Computed values

DFT-PBEsol run on TiCoPdGa (space group F-43m), Ir substituting for Co, 1 in 8 finished: electronic DOS in a window of about ±0.4 eV centered on the Fermi energy = 0.834 states/eV per atom, degree of spin polarisation around E_F = -6.84 %, total magnetic moment per cell = 3.888 μ_B, largest local spin magnetic moment μ_spin = 0.898 μ_B
DFT-PBEsol run on Al6CoMo4Fe (space group Amm2) finished: electronic DOS in a window of about ±0.4 eV centered on the Fermi energy = 0.851 states/eV per atom
DFT-r2SCAN run on V6SiC3 (space group P21/m), In substituting for Si, 1 in 4 finished: electronic DOS in a window of about ±0.4 eV centered on the Fermi energy = 0.641 states/eV per atom
TM run on gray antimony (Sb) finished: electronic DOS in a window of about ±0.4 eV centered on the Fermi energy = 0.175 states/eV per atom
HISS run on Zr7Hf2 (space group P-62m), titanium substituting for zirconium (11-fold site), 1-in-21 replacement finished: electronic DOS in a window of about ±0.4 eV centered on the Fermi energy = 0.727 states/eV per atom
v2-sregTM run on B19 AuTi (space group Pmma) finished: electronic DOS in a window of about ±0.4 eV centered on the Fermi energy = 0.865 states/eV per atom, degree of spin polarisation around E_F = 21.79 %, largest local spin magnetic moment μ_spin = 0.758 μ_B [lab value: ordered moment 0.15 μB (for Ti, at 2 K, by neutron diffraction, on a polycrystal)]
vdW-DF-cx run on RhCaAs (space group P2_13) finished: electronic DOS in a window of about ±0.4 eV centered on the Fermi energy = 0.349 states/eV per atom
TM run on Ga7NSb6 (space group I-4m2), in the unit cell of Ga7NAs6 finished: electronic DOS in a window of about ±0.4 eV centered on the Fermi energy = 0.107 states/eV per atom
BEEF-vdW run on NiFe2B (space group I-4), +1% axial strain in the [001] direction finished: electronic DOS in a window of about ±0.4 eV centered on the Fermi energy = 0.837 states/eV per atom, degree of spin polarisation around E_F = -43.14 %, largest local spin magnetic moment μ_spin = 2.322 μ_B
DFT-r2SCAN run on Al3Fe8Nb (space group P3m1), neutral aluminum vacancy defect (next to 3 Al, 12 Fe and 1 Nb), 36-atom simulation cell finished: electronic DOS in a window of about ±0.4 eV centered on the Fermi energy = 0.691 states/eV per atom, degree of spin polarisation around E_F = -19.53 %, total magnetic moment per cell = 50.92 μ_B, largest local spin magnetic moment μ_spin = 2.520 μ_B
DFT-r2SCAN run on Cu2Ni9Fe (space group P4/mmm), under uniaxial strain of +2.4% in the [001] direction, other dimensions fixed finished: electronic DOS in a window of about ±0.4 eV centered on the Fermi energy = 0.917 states/eV per atom, degree of spin polarisation around E_F = -65.47 %, largest local spin magnetic moment μ_spin = 3.154 μ_B, elastic strain energy = 4.502 meV atom⁻¹, applied uniaxial stress (σ > 0 for tension) = 5.883 GPa
DFT-HSE06 run on Cu2YLa (space group Fm-3m), cobalt substituting for copper, 1-in-16 replacement finished: electronic DOS in a window of about ±0.4 eV centered on the Fermi energy = 0.646 states/eV per atom
OFR2 run on Ni2Ti4P3 (space group Amm2), neutral titanium vacancy defect (site 3 of 3), 36-atom simulation cell finished: electronic DOS in a window of about ±0.4 eV centered on the Fermi energy = 0.627 states/eV per atom
DFT-PBEsol run on Cu3Co3S8 (space group R-3m), iron substituting for copper (6-fold site), 1-in-6 replacement finished: electronic DOS in a window of about ±0.4 eV centered on the Fermi energy = 0.597 states/eV per atom, degree of spin polarisation around E_F = -11.52 %, total magnetic moment per cell = 1.417 μ_B, largest local spin magnetic moment μ_spin = 1.090 μ_B
DFT (LDA) run on W2Ir3Co3 (space group Amm2) finished: electronic DOS in a window of about ±0.4 eV centered on the Fermi energy = 0.802 states/eV per atom, degree of spin polarisation around E_F = -0.14 %, largest local spin magnetic moment μ_spin = 0.317 μ_B
DFT-HSE06 run on Ru2Ba3LiO9 (space group P-3m1), neutral oxygen vacancy defect (next to 2 Ru), 30-atom simulation cell finished: electronic DOS in a window of about ±0.4 eV centered on the Fermi energy = 0.407 states/eV per atom
DFT-r2SCAN run on CoYSi (space group P4/nmm) finished: electronic DOS in a window of about ±0.4 eV centered on the Fermi energy = 0.618 states/eV per atom, degree of spin polarisation around E_F = 4.78 %, largest local spin magnetic moment μ_spin = 0.121 μ_B
SCAN+rVV10 run on Al6PtCo5 (space group Cmmm) finished: electronic DOS in a window of about ±0.4 eV centered on the Fermi energy = 0.376 states/eV per atom, degree of spin polarisation around E_F = 37.09 %, largest local spin magnetic moment μ_spin = 0.863 μ_B
HSE06+D3(BJ) run on W3TiS5Te3 (space group P3m1) finished: electronic DOS in a window of about ±0.4 eV centered on the Fermi energy = 0.175 states/eV per atom, VRH shear modulus G = 39.32 GPa, modulus of elasticity (Hill average) = 98.41 GPa, elastic stiffness constant C11 = 164.8 GPa, elastic stiffness constant C12 = 70.69 GPa, elastic stiffness constant C13 = 17.50 GPa
DFT-HSE06 run on Rh5W (space group P-62m), neutral tungsten vacancy defect, 36-atom simulation cell finished: electronic DOS in a window of about ±0.4 eV centered on the Fermi energy = 0.833 states/eV per atom
optPBE-vdW run on TaS2, 2D slab finished: electronic DOS in a window of about ±0.4 eV centered on the Fermi energy = 0.466 states/eV per atom
DFT-HSE06 run on Ag6Zn6Sn (space group C2/m), neutral Zn vacancy (site 2 of 3), 26-atom cell finished: electronic DOS in a window of about ±0.4 eV centered on the Fermi energy = 0.254 states/eV per atom
PBEsol+SOC run on Ga5FeU (space group I4/mmm) finished: electronic DOS in a window of about ±0.4 eV centered on the Fermi energy = 0.951 states/eV per atom, largest local spin magnetic moment μ_spin = 1.183 μ_B, magnitude of the largest atomic orbital magnetic moment = 1.344 μ_B
r2SCAN+SOC run on BaCaPb4 (space group Pnma), +4.5% biaxial strain in the (010) plane finished: electronic DOS in a window of about ±0.4 eV centered on the Fermi energy = 0.498 states/eV per atom